HSE06 gives HoOH [F-43m] a calculated band gap of 4.79 eV.

HSE06 gives Hf2N2Se [P63/mmc] (-0.75% biaxial strain in the (0001) plane) a calculated band gap of 1.46 eV.

r²SCAN+rVV10 predicts that NbRuTe4 [Pmn2_1] has a calculated band gap of 0.00 eV.

PBEsol gives CsK3Cu3Ag [Pmm2] a calculated band gap of 0.00 eV.

HSE06 gives KSrBi(BO3)2 [P21/m] a calculated band gap of 4.16 eV.

HSE06 predicts that inverse perovskite LiBaF3 has a calculated band gap of 8.75 eV. Experimentally, LiBaF3 (Pm-3m) has an optical gap of 10.08 eV (single crystal, VUV absorption edge).

HSE06 gives Mg7Sn [Fm-3m] (biaxial ε_∥ = +2%, (001) plane) a calculated band gap of 0.00 eV.

HSE06 gives LaCu2AsP [I4mm] (at the lattice parameters of LaRu2AsP) a calculated band gap of 0.00 eV.